First-principles data

| Crystal | Symmetry | Case | experimental value | Theory | Remark | Result |
|---|---|---|---|---|---|---|
| manganese copper phosphide MnCu$_{3}$P$_{2}$ | R$\bar{3}$m, no. 166 | (01$\bar{1}$5) facet | - | DFT-r2SCAN | - | surface energy 0.63 J m⁻² |
| Tm3FeSi3 | C2/m | - | - | DFT-r2SCAN | - | bulk modulus 100 GPa |
| calcium lead hydride Ca$_{3}$PbH$_{2}$ | Cmcm, no. 63 | electron carriers | - | r2SCAN+SOC | The undoped crystal's own electrons and holes change the coefficient by 10 μV/K or more up to 10¹⁸ per cm³ at 300 K, up to 10¹⁹ at 600 K and up to 10¹⁹ at 900 K, and the second set's often at heavier doping and lower temperature too. Those values hang on the gap, and on giving electrons and holes the same relaxation time. r2SCAN usually makes a gap too narrow. HSE06 gives these bands a gap of 0.26 eV | maximum PF/τ at 300 K 3.2 ×10¹⁰ W/(m K² s); maximum PF/τ at 600 K 8.1 ×10¹⁰ W/(m K² s); maximum PF/τ at 900 K 13 ×10¹⁰ W/(m K² s) |
| K2AgCl | Cmcm | +4.5% shear strain between [001] and [100] | - | DFT (LDA) | - | strain-induced change in total energy 3.132 meV/atom; shear stress σ$_{s}$ 0.737 GPa |
| K2Na2BeP2 | R-3m | - | - | DFT-HSE06 | - | calculated VBM–CBM gap 1.61 eV |
| BaYPd8B2 | P6/mmm | - | - | DFT-r2SCAN | - | formation energy from the elements -0.58 eV per atom |
| Rh-Pd compound RhPd$_{5}$ | P4/mmm, no. 123 | (100) plane strained biaxially by -3% | - | DFT-HSE06 | - | lowest optical-branch frequency at the BZ center (negative for an imaginary mode) 67.63 cm^-1 |
| magnesium manganese chloride MgMnCl$_{4}$ | R$\bar{3}$m, no. 166 | - | - | r2SCAN+U+rVV10 | - | main component V$_{zz}$ of the EFG tensor at Mg 0.32 ×10²¹ V/m²; asymmetry parameter of the electric field gradient at Mg 0.00; magnitude of C$_{Q}$(Mg) 1.52 MHz; highest-frequency Mg NQR line 0.456 MHz; main component V$_{zz}$ of the EFG tensor at Mn 0.56 ×10²¹ V/m²; asymmetry parameter of the electric field gradient at Mn 0.00 |
| ScVO$_{4}$ (scandium vanadate) | P2/c, no. 13 | - | ScVO4 (I41/amd): volume 11.72 Å³/atom (diffraction) | DFT-r2SCAN | - | atomic volume 10.2 A^3/atom |
| Ni-Ru-Al compound Ni$_{2}$RuAl$_{3}$ | P4/mmm, no. 123 | - | - | DFT-r2SCAN | - | ⟨q$_{Bader}$⟩(Ni) -1.61 e; ⟨q$_{Bader}$⟩(Ru) -2.54 e; ⟨q$_{Bader}$⟩(Al) 1.92 e |
| GdBi$_{2}$O$_{4}$Br | P4/mmm, no. 123 | - | - | DFT-r2SCAN | - | bismuth 6p occupation number per atom 1.4; occupied Bi 6p band center relative to the valence band maximum -3.43 eV; oxygen 2p occupation number per atom 5.0; occupied O 2p band center relative to the valence band maximum -2.33 eV; bromine 4p occupation number per atom 5.6; occupied Br 4p band center relative to the valence band maximum -1.65 eV |
| Pr-Bi compound Pr$_{4}$Bi$_{3}$ | I$\bar{4}$3d, no. 220 | - | - | r2SCAN+rVV10 | - | μ_Pr (excl. 4f moments) 0.27 μB; μ_Bi (excl. 4f moments) -0.03 μB |
| CuAu-ordered copper aluminum disulfide | - | - | CuAlS2 (I-42d): band gap 3.4 eV | DFT-r2SCAN | - | calculated VBM–CBM gap 1.96 eV |
| Fr2Mg2Te3 | C2/m | - | - | r2SCAN+rVV10 | - | formation energy from the elements -1.18 eV per atom |
| BeTe (beryllium telluride) | F$\bar{4}$3m, no. 216 | - | smallest direct gap 4.2 eV, band gap 2.8 eV (indirect), density 5.09 g/cm³ | HSE06+D3 | - | calculated direct band gap 4.42 eV; calculated band gap including spin-orbit coupling 2.21 eV; mass density 5.33 g/cm³; energy relative to competing phases -451 meV/atom |
| ilmenite-type zinc metastannate | R$\bar{3}$, no. 148 | +1% axial strain along [0001] at fixed cross-section | - | DFT-r2SCAN | doubtful | harmonic mean of the directional hole effective masses 2.571 m₀ |